| compound | formation enthalpy [kJ/mol], lab-measured |
|---|---|
| LaGa2 (P6/mmm, 298 K) | -207.6 |
| KCl (Fm-3m, 298 K) | -436.7 |
| KF (Fm-3m, 298 K) | -568.5 |
| NbB2 (P6/mmm, 298 K) | -198 |
| Cs2Mo3O10 (C2/c, powder, monoclinic, 298.15 K) | -3075 |
| Lu2O3 (Ia-3, powder, 298.15 K) | -1877 |
| BaUO4 (Pbcm) | -1988 |
| Pd3Pb (Pm-3m) | -118.4 |
| Na3Bi (P63/mmc, powder) | -180 |
| Ag8GeS6 (Pna21, at 298 K, by electromotive force measurements) | -288 |
| GeI2 (P-3m1, powder, 298 K) | -77.83 |
| Mg2SiO4 (Pnma, 298 K) | -2177 |
| Tl5Te3 (I4/mcm) | -220 |
| K2S (Fm-3m, 298 K) | -379 |
| Na2C2 (I41/acd, powder, 298.15 K) | 17.16 |
| ZnS (F-43m, 298 K) | -206 |
| UGa3 (Pm-3m, 298.15 K) | -153 |
| TiNi3 (P63/mmc, by direct synthesis calorimetry) | -169 |
| BaH4(BrO)2 (C2/c) | -1366 |
| TiAl0.4Zn2.6 (Pm-3m, 300 K) | -108 |
| C18H12 (P212121, 298.15 K) | 184.9 |
| LaSn3 (Pm-3m, powder) | -242.8 |
| RbPO3 (P21/c, 298.15 K) | -1237 |
| LaCl3 (P63/m, 298.15 K) | -1072 |